Simulation summary

Within PBEsol, Hf2Au (I4/mmm, no. 139) is found to have a wavenumber of the lowest-lying optical phonon at the Brillouin zone centre (negative if imaginary) of 83.95 cm^-1, a linear CTE α_avg (300 K) of 8.671 10⁻⁶/K, a mean Gruneisen parameter ⟨γ⟩ (300 K) of 1.853, a heat capacity at 300 K under constant pressure of 75.06 J/(mol K) and a S at 298.15 K of 136.77 J/(mol K).

Measurements on CoO (Fm-3m) find a heat capacity of 55.2 J/(mol K) (298.15 K). Within harmonic phonons (r2SCAN+U, with PBE+U's Born charges), rock-salt CoO (Fm-3m) is found to have a r²SCAN+U mean phonon frequency ⟨ω⟩ of 296 cm^-1, a phonon ω_max (r2SCAN+U) of 553 cm^-1, a phonon zero-point energy E_ZP from r2SCAN with a Hubbard U correction of 55.0 meV per atom and a phonon heat capacity at 298 K in the harmonic approximation (r2SCAN+U) of 41.6 J/(mol K).

Within PET-OMAD-S (machine-learned potential), D022 NbAl3 (I4/mmm) is found to have a S at 298.15 K of 95.28 J/(mol K).

In experiments on LiF (Fm-3m), the linear thermal expansion coefficient is 32.9 10⁻⁶/K (283 K), the Grüneisen parameter is 1.63 (298 K), the heat capacity is 41.815 J/(mol K) (single crystal, 298.15 K) and the standard entropy is 35.65 J/(mol K) (298.15 K). Within PBEsol, griceite (lithium fluoride) (LiF) is found to have a linear CTE α_avg (300 K) of 32.56 10⁻⁶/K, a mean Gruneisen parameter ⟨γ⟩ (300 K) of 1.697, a heat capacity at 300 K under constant pressure of 42.56 J/(mol K) and a S at 298.15 K of 35.72 J/(mol K).

When LiCl (Fm-3m) is measured, the linear thermal expansion coefficient is 43.7 10⁻⁶/K (NaCl structure, 300 K, dilatometer), the Grüneisen parameter is 1.82, the heat capacity is 49.6 J/(mol K) and the standard entropy is 59.3 J/(mol K) (cubic, 298 K). Within PET-OMAD-S (machine-learned potential), rock salt lithium chloride (LiCl) is found to have a linear CTE α_avg (300 K) of 46.69 10⁻⁶/K, a mean Gruneisen parameter ⟨γ⟩ (300 K) of 2.077, a heat capacity at 300 K under constant pressure of 49.96 J/(mol K) and a S at 298.15 K of 58.04 J/(mol K).

B2 ScAg (Pm-3m) was studied in PBE, where its linear CTE α_avg (300 K) equals 14.77 10⁻⁶/K, its mean Gruneisen parameter ⟨γ⟩ (300 K) equals 1.772, its heat capacity at 300 K under constant pressure equals 50.76 J/(mol K) and its S at 298.15 K equals 85.64 J/(mol K).

RbK(IO3)2 (R3, no. 146) was studied in r2SCAN+rVV10, harmonic, where its r2SCAN first phonon gap ω_top/ω_bottom (no gap = 1) equals 1.61, its DFT-r2SCAN zero point energy equals 53.6 meV per atom and its harmonic vibrational entropy at 298 K from r2SCAN equals 299 J/(mol K).

Experimentally, CoS2 (Pa-3) has a band gap of 0 eV (a metal, no gap) and a Sommerfeld coefficient of 25.8 mJ/(mol K²) (single crystal). Within PBEsol+DMFT at 600 K with U = 8.1 eV, J = 0.5 eV and a fixed double counting, paramagnetic, cattierite (cobalt disulphide) (u: 8.1, j: 0.5, double counting: fixed, kelvin: 600) is found to have a DMFT bandgap E_g in the PM phase of 0.0 eV, a m*/m_band (DMFT) of 2.1, a linear specific-heat coefficient γ (DMFT, per f.u.) of 13.9 mJ/(mol K²), a DMFT long-time local moment along one axis in the paramagnetic state, maximum over sites of 0.6 μ_B and a max. local √⟨m_z²⟩ (DMFT) of 1.40 μ_B.

Within a learned potential, harmonic, at constant volume, on a structure that the potential relaxed and DFT didn't, Ta4NiBeH3 (C2) (element: H) is found to have a lattice specific heat C_v at 298 K (harmonic phonons, ML potential) of 142.2 J/(mol K).

BeZnS2 (P3m1, no. 156) was studied in PET-OMAD-S (machine-learned potential), where its S at 298.15 K equals 89.52 J/(mol K).

Within a learned potential, quasi-harmonic to first order, at constant pressure, on a structure that the potential relaxed and DFT didn't, Zr3Nb2AlSn3 (P6_3/mcm, no. 193) is found to have a constant-pressure heat capacity at 300 K from a machine-learning potential of 212.4 J/(mol K).

In the lab, CdGeP2 (I-42d) shows a linear thermal expansion coefficient of 3.2 10⁻⁶/K (300 K) and a standard entropy of 135.6 J/(mol K). Within PET-OMAD-S (machine-learned potential), chalcopyrite CdGeP2 (I-42d) is found to have a wavenumber of the lowest-lying optical phonon at the Brillouin zone centre (negative if imaginary) of 57.83 cm^-1, a linear CTE α_avg (300 K) of 5.202 10⁻⁶/K, a mean Gruneisen parameter ⟨γ⟩ (300 K) of 0.664, a heat capacity at 300 K under constant pressure of 89.64 J/(mol K) and a S at 298.15 K of 123.16 J/(mol K).

Experiment gives LuPO4 (I41/amd) a linear thermal expansion coefficient of 6.44 10⁻⁶/K (zircon, 298 to 1273 K, average over axes, high-temperature XRD), a linear thermal expansion coefficient of 6 10⁻⁶/K (in the basal plane, 298 to 1273 K, high-temperature powder XRD), a linear thermal expansion coefficient of 7.2 10⁻⁶/K (along c, 298 to 1273 K, high-temperature powder XRD) and a heat capacity of 99.72 J/(mol K) (298.15 K, fit to adiabatic and drop calorimetry). Within PBEsol, xenotime-type lutetium(III) phosphate (LuPO4) is found to have a wavenumber of the lowest-lying optical phonon at the Brillouin zone centre (negative if imaginary) of 112.5 cm^-1, a linear CTE α_avg (300 K) of 4.527 10⁻⁶/K, a linear thermal expansivity normal to the c-axis at 300 K of 4.162 10⁻⁶/K, a CTE ∥ c at 300 K of 5.257 10⁻⁶/K, a mean Gruneisen parameter ⟨γ⟩ (300 K) of 0.859 and a heat capacity at 300 K under constant pressure of 100.98 J/(mol K).

Sc16O21 (P-1) was studied in a learned potential, harmonic, at constant volume, on a structure that the potential relaxed and DFT didn't, where its lattice specific heat C_v at 298 K (harmonic phonons, ML potential) equals 699 J/(mol K).

Within PET-OMAD-S (machine-learned potential), Sn3SiO8 (Immm, no. 71) is found to have a linear CTE α_avg (300 K) of 4.897 10⁻⁶/K, a mean Gruneisen parameter ⟨γ⟩ (300 K) of 1.054, a heat capacity at 300 K under constant pressure of 217.1 J/(mol K) and a S at 298.15 K of 196.9 J/(mol K).

PdPtAuH (I4mm) (element: H) was studied in a learned potential, harmonic, on a structure that the potential relaxed and DFT didn't, where its first phononic band gap edge ratio from a machine-learned interatomic potential (upper/lower, 1 when there is no gap) equals 1.15, its MLIP zero-point energy E_ZPE equals 46.7 meV per atom, its vibrational entropy at 298 K from a machine-learning potential equals 133.6 J/(mol K), its average vibrational frequency of H from a machine-learning potential equals 653 cm^-1 and its √⟨u²⟩ per Cartesian direction for H at T = 298 K (machine-learned force field) equals 0.223 Å.